Task: estimate the Boltzmann equation in r2SCAN result for MgZnTeS [P3m1].
Answer: off-diagonal share of the lattice thermal conductivity at room temperature from r2SCAN Boltzmann transport 0.37 %, κ<sub>L</sub> anisotropy (max/min) at room temperature from the r²SCAN phonon BTE 1.72, lowest directional κ<sub>L</sub> at room temperature (r2SCAN, phonon BTE) 10.24 W/(m K), average frequency-normalised phonon linewidth at room temperature (Boltzmann transport, r2SCAN) 0.96 % and directionally averaged lattice contribution to the thermal conductivity at room temperature (DFT, r2SCAN) 15.2 W/(m K)

Q: What does r2SCAN+rVV10 with HSE06 band edges give for aluminum substituting for tin (Al<sub>Sn</sub>) in Pt<sub>2</sub>SnS<sub>6</sub> [C2/m] (in the growth that favours it most) (remark: further charges may be stable)?
A: The defect formation enthalpy with the Fermi energy at midgap is 0.30 eV.

Q: What does r2SCAN give for Sr2AuAl7 [P-4m2]?
A: The K<sub>0</sub> is 63 GPa.

Task: estimate the r2SCAN with HSE06 band edges result for an antimony antisite on the gallium site (Sb<sub>Ga</sub>) in ordered GaSb<sub>0.5</sub>P<sub>0.5</sub> [I-42d] (remark: further charges may be stable).
Answer: transition level ε(2+/1+) measured from the VBM 0.43 eV, transition level ε(2+/1+) measured down from the CBM 1.17 eV, transition level ε(1+/0) measured from the VBM 0.78 eV, transition level ε(1+/0) measured down from the CBM 0.82 eV, transition level ε(0/2-) measured from the VBM 1.56 eV and transition level ε(0/2-) measured down from the CBM 0.04 eV

Task: estimate the SevenNet-l3i5 (machine-learned potential) result for MgLaCu<sub>2</sub>Ge<sub>2</sub> [P-3m1].
Answer: lowest optical phonon frequency at Γ (imaginary shown as negative) 77.72 cm^-1

Task: estimate the r2SCAN result for NbWSi<sub>4</sub> [C2/m].
Answer: zz component of the Nb electric-field-gradient tensor in its principal axis system 4.25 ×10²¹ V/m², Nb-site field-gradient asymmetry parameter 0.90, Nb quadrupolar coupling constant C<sub>Q</sub> (absolute value) 32.9 MHz, Nb NQR frequency ν<sub>NQR</sub> (highest line) 5.10 MHz, zz component of the W electric-field-gradient tensor in its principal axis system 9.31 ×10²¹ V/m² and W-site field-gradient asymmetry parameter 0.93

Q: What does r2SCAN give for Hf<sub>2</sub>Pt<sub>2</sub>In [P4/mbm]?
A: The DOS at E<sub>F</sub> is 0.40 per eV per atom.

Task: estimate the r2SCAN+rVV10 with HSE06 band edges result for a Fm-3m Au (111) contact to Pnma Ca<sub>2</sub>Ge (011), fit 2 (remark: this method failed a lab check: a barrier's change between two metals on one substrate).
Answer: n-SBH 0.835 eV and p-SBH -0.140 eV

Task: estimate the GAM result for NaAlH<sub>4</sub> (sodium aluminum hydride) [Cmcm].
Answer: V/N 14.2 Å³ per atom
Experiment gives NaAlH4 (I41/a) a volume of 11.92 Å³/atom (diffraction).

Q: What does r2SCAN give for La<sub>2</sub>Ir<sub>3</sub>PdAl<sub>4</sub> [P-4m2]?
A: The K<sub>0</sub> is 130 GPa.

Q: What does r2SCAN give for Sr<sub>2</sub>SnSe<sub>3</sub>F<sub>2</sub> [Pnma]?
A: The electronic band gap at the r2SCAN level without SOC is 1.91 eV.
In the lab, Sr2SnSe3F2 (orthorhombic) shows a band gap of 2.24 eV.

Task: estimate the r2SCAN result for Sc6Ag5In [Cmmm].
Answer: Fermi-level DOS projected onto Sc 3d orbitals (per eV per Sc atom) 0.91, Fermi-level DOS projected onto Ag 4d orbitals (per eV per Ag atom) 0.065, Fermi-level DOS projected onto In 5s orbitals (per eV per In atom) 0.021 and Fermi-level DOS projected onto In 5p orbitals (per eV per In atom) 0.38

Task: estimate the r2SCAN result for Ti<sub>3</sub>RhAl<sub>2</sub>C [Fd-3m].
Answer: 3d-projected electron count per Ti site in the occupied bands 2.8, occupied Ti 3d band centre relative to E<sub>F</sub> -1.86 eV, 4d-projected electron count per Rh site in the occupied bands 8.4, occupied Rh 4d band centre relative to E<sub>F</sub> -3.11 eV, 3p-projected electron count per Al site in the occupied bands 2.4 and occupied Al 3p band centre relative to E<sub>F</sub> -3.03 eV

Q: What does r2SCAN give for ThPu<sub>2</sub>O<sub>6</sub> [P-3m1]?
A: The magnetic moment at the Pu site is 3.67 Bohr magnetons.

Q: What does r2SCAN give for ordered Hf<sub>0.75</sub>Ti<sub>0.25</sub>Fe<sub>2</sub> [R3m]?
A: The DOS at E<sub>F</sub> with SOC is 0.52 per eV per atom and the SOC-corrected cohesive energy is 5.21 eV/atom.

Task: estimate the r2SCAN result for interstitial K in amorphous GeO2 (mean over sites, Fermi level at the valence band's top, against bcc K) (remark: the same calculation in HSE06 failed its lab check; a learned potential made the glass; only 3 of 6 sites gave a value).
Answer: defect formation enthalpy in charge state 0 -1.70 eV

Task: estimate the r2SCAN result for Hf<sub>6</sub>SiBi<sub>2</sub> [P-62m].
Answer: V/N 21.6 Å³ per atom

Q: What does evGW0 give for Mg<sub>2</sub>HgTe<sub>3</sub> [Cc]?
A: The theoretical E<sub>gap</sub> is 2.57 eV.

Task: estimate the r2SCAN+rVV10 result for the (100) surface of HfNiGe<sub>2</sub> [Pmn2<sub>1</sub>] (7.8 Å film) (remark: doubtful: it includes the strain energy of another functional's geometry).
Answer: γ<sub>surf</sub> 1.57 J m-2

Q: What does r2SCAN give for Na2BO2(OH) [Pnma] (at 300 K)?
A: The phonon frequency at which cumulative κ<sub>lat</sub> reaches 50% of the total is 93 cm^-1.

Task: estimate the MACE-MPA-0 (machine-learned potential) result for Nb8AsP7 [Cmm2] (+0.8% biaxial strain in the (010) plane).
Answer: lowest optical phonon frequency at Γ (imaginary shown as negative) 80.94 cm^-1

Task: estimate the r2SCAN+rVV10 result for RbBeScSe<sub>3</sub> [P2<sub>1</sub>/m].
Answer: conduction-band effective mass 0.81 m₀

Q: What does r2SCAN+rVV10 give for Sr4V2O4(Se2O5)(SeO3)4 [Fdd2]?
A: The E<sub>form</sub> is -1.97 eV/atom.

Task: estimate the PBE result for rock-salt YS [Fm-3m].
Answer: compressional wave velocity v<sub>p</sub> 5.66 km s⁻¹, transverse sound velocity v<sub>t</sub> 3.02 km s⁻¹ and Debye temperature 342 K
Measurements on it find a longitudinal speed of sound of 5794 m/s (NaCl type, polycrystal), a transverse speed of sound of 3.18 km/s (from the elastic constants, on a single crystal) and a Debye temperature of 387 K (NaCl structure, from elastic constants).